Calculated properties

Formula, Space group, Functional, Result, experiment
YLa3O6, R-3, PBEsol, shear modulus (Hill average) 50.80 GPa; Young's modulus (Hill average) 129.9 GPa; elastic constant C11 211.1 GPa; elastic constant C12 94.15 GPa; elastic constant C13 53.88 GPa, -
IrGa3, P42/mnm, the RPA on formation and cohesion (on r²SCAN's orbitals), cohesive energy by the RPA 4.23 eV per atom; formation energy by the RPA -0.372 eV per atom, "formation enthalpy -165 kJ/mol (298 K, direct synthesis calorimetry)"